Computed values

tetragonal LaCo2B2N (space group I4/mmm, tetragonal) was studied in DFT-r2SCAN, where its plasma frequency equals 2.76 eV, its rms Fermi velocity equals 3.96 ×10⁵ m/s, its resistivity times mean free path equals 28.1 ×10⁻¹⁶ Ω m², its lowest plasma frequency equals 2.54 eV, its highest plasma frequency equals 3.17 eV and its resistivity times mean free path along best axis equals 24.8 ×10⁻¹⁶ Ω m².
Within DFT-r2SCAN, a (100) slab of cubic NiPtF6 (space group Fm-3m, cubic) (remark: perhaps lowered by a distortion) is found to have a surface energy of 0.8 J/m².
Within DFT-HSE06, wurtzite boron arsenide is found to have a calculated smallest direct gap of 3.007 eV. Experiment gives BAs (zinc blende, F-43m) a smallest direct gap of 4.12 eV (300 K, spectroscopic ellipsometry).
Within DFT-r2SCAN, a (010) slab of orthorhombic perovskite lead zirconium oxide (space group Pbam, orthorhombic) (terminated by 2 O over O) is found to have a tensile surface stress averaged over directions of 1.5 N/m.
Within PBE0, a tin atom occupying a gallium lattice site adjacent to the hydrogen interstitial in monoclinic IGZO (InGaZnO4) (space group P2/m, monoclinic) (an ordered alloy) is found to have a transition level above valence band (+2/0) of 3.23 eV.
monoclinic SnPtS2Se2 (space group Cm, monoclinic) was studied in PET-MAD-S 1.6+D3(BJ) (machine-learned potential), where its formation energy equals -0.5 eV per atom.
Within DFT-r2SCAN, orthorhombic BaHf5Sn3 (space group Pmmm, orthorhombic) is found to have a formation energy of -0.3 eV per atom.
A (103) slab of orthorhombic Sc3GeS2 (space group Immm, orthorhombic) (terminated by Sc3GeS2 over Sc3GeS2) was studied in DFT-r2SCAN, where its tensile surface stress averaged over directions equals 1.6 N/m.